Simulation summary

Crystal, Symmetry, Case, Functional, Remark, Result, observed
tetragonal NaPt2Si2, "I4/mmm, no. 139", -, DFT (LDA), -, net magnetization 0.00 μ_B/atom, -
AgCu7F12, R-3, -, r2SCAN+U, -, Ag 4d contribution to N(EF) in states per eV per Ag atom 0.017; Cu 3d contribution to N(EF) in states per eV per Cu atom 1.24; F 2p contribution to N(EF) in states per eV per F atom 0.13, -
LaSn3(110) (Pm-3m)/ZnSe(110) (F-43m), -, -, r2SCAN+rVV10 with HSE06 band edges, this method failed a lab check: a barrier's change between two metals on one substrate, electron injection barrier 0.709 eV; hole injection barrier 1.63 eV, -
HgCdSBr, Cmmm, -, vdW-DF3-opt2, -, lattice constant a 9.505 Å; b lattice parameter 16.608 Å; lattice constant c 5.490 Å, -
monoclinic KFe(CO3)(PO4), "P21, no. 4", -, r2SCAN+U, -, paramagnetic Curie–Weiss temperature -71 K, -
Pd9In2Sb, P4/mmm, -, DFT (r2SCAN), -, DOS at EF with SOC 0.53 per eV per atom, -
Ba2ZnGe2OS6, P-421m, -, r2SCAN shifted to the HSE06 gap, -, zero-frequency electronic refractive index 2.11; electronic dielectric constant 4.45; refractive index n (λ = 589 nm) 2.18; static electronic birefringence 0.082; birefringence value (Δn) at λ = 589 nm 0.091; Abbe's number 21, -
orthorhombic Pt2Cu3Ga8, "Cmmm, no. 65", -, DFT (r2SCAN), -, imaginary part of the interband dielectric function at 0.5 eV 70; imaginary part of the interband dielectric function at 0.75 eV 63; imaginary part of the interband dielectric function at 1 eV 40; imaginary part of the interband dielectric function at 1.25 eV 29; imaginary part of the interband dielectric function at 1.5 eV 26; imaginary part of the interband dielectric function at 2 eV 22, -
cubic CoF2 (cobalt difluoride), "Pa-3, no. 205", spins parallel, DFT (r2SCAN), -, atomic volume 10.4 Å³ per atom, CoF2 (P42/mnm): volume = 11.69 Å³/atom (diffraction)
Ge2Te, Cmcm, -, r2SCAN+rVV10, -, density ρ 5.43 g/cm3; ΔE vs. competing phases 51 meV atom⁻¹; atomization energy per atom 3.54 eV/atom; N(EF) 0.11 per eV per atom, -
MgPd in contact with GaN(0001), -, -, r2SCAN with HSE06 band edges, this method failed its lab check, electron injection barrier 1.16 eV; hole injection barrier 1.99 eV, -
Pd4SeS7, P3m1, -, HSE06+D3(BJ), -, density of states within about 0.4 eV of the Fermi energy 0.229 states/eV per atom; enthalpy of mixing ΔH_mix from the P-3m1 end members PdSe2 and PdS2 2.672 meV atom⁻¹, -
kyanite (Al2SiO5), "P-1, no. 2", -, PBE0, -, electronic dielectric constant 2.89; min. optical phonon freq. (Γ point) 177 cm-1; top of the phonon spectrum at Γ with the LO–TO correction applied 1103 cm-1; average frequency ω_avg of the polar lattice vibrations 442 cm-1, -
monoclinic CaLaFeTaO6, "Pc, no. 7", at 300 K, r2SCAN+U, -, 3rd-order/2nd-order force ratio in percent for thermal displacements with classical statistics 15; percent of heat-carrying phonon scattering due to four-phonon processes 6; percentage of lattice thermal conductivity from wave-like tunnelling 18, -
monoclinic MgPuCl6, "C2/m, no. 12", -, hybrid DFT (HSE06), -, calculated direct band gap 2.65 eV, -
inverse Heusler Fe2CoSi, F-43m, "Rh substituting for Co, 1 in 8", DFT-PBEsol, -, density of states within about 0.4 eV of the Fermi energy 0.582 states/eV per atom; spin polarization ratio near the Fermi energy 2.07 %; net spin magnetic moment per cell 38.98 μB; largest atomic spin magnetic moment 2.657 μB, -
orthorhombic Ba(OH)I (barium hydroxide iodide), "Pnma, no. 62", -, r2SCAN and r2SCAN+rVV10, -, electronic dielectric constant 3.42; lattice contribution to the static dielectric constant 4.72; n 1.85; linear birefringence 0.053; reflectance R (hν < Eg) 0.089; electronic polarizability volume 10.5 Å³ per formula unit, -
tetragonal LaPtInGa2, "P4/nmm, no. 129", -, DFT (r2SCAN), -, average Bader charge of La 1.59 e; average Bader charge of Pt -1.53 e; average Bader charge of In -0.18 e; average Bader charge of Ga 0.06 e, -
CaY2SnO6, R3, -, DFT (r2SCAN), -, "k²_max (thickness-shear mode) 0.7 %; max. e31,f (clamped film) 0.27 C/m2; maximum energy harvesting figure of merit 0.67 GPa", -
UFeSi, Pnma, "(010) surface, 7.7 Å film", DFT-PBEsol, -, density of states within about 0.2 eV of the Fermi energy 1.683 states/eV per atom, -
tetragonal MgZrNi2Sb2, "I-42d, no. 122", at 300 K, DFT (r2SCAN), -, lattice thermal conductivity κL 8.3 W m-1 K-1; phonon thermal conductivity of the isotopically pure crystal 8.5 W m-1 K-1; lattice thermal conductivity at a grain size of 100 nm 5.1 W m-1 K-1; phonon thermal diffusivity 4.0 mm²/s; constant-volume volumetric heat capacity ρc_v 2.07 MJ/(m³ K); anharmonic phonon line width in % of frequency (heat-capacity-weighted average) 0.67, -
orthorhombic LaPd2Al5, "Immm, no. 71", -, DFT (r2SCAN), -, avg. Im ε_inter for λ from 800 to 2500 nm 27, -
tetragonal ScCo2Ni4, "I4/mmm, no. 139", -, r2SCAN+SOC, -, orbital moment μL of Co for spins parallel to the c axis 0.073 μB; orbital moment μL of Ni for spins parallel to the c axis 0.038 μB; Co orbital magnetic moment (spin quantization axis along a) 0.063 μB; Ni orbital magnetic moment (spin quantization axis along a) 0.038 μB, -
triclinic K2SnO2, "P-1, no. 2", -, "HSE06 with spin-orbit coupling, on the junction's k-mesh", -, calculated SOC-included band gap of the junction's host crystal 2.22 eV, -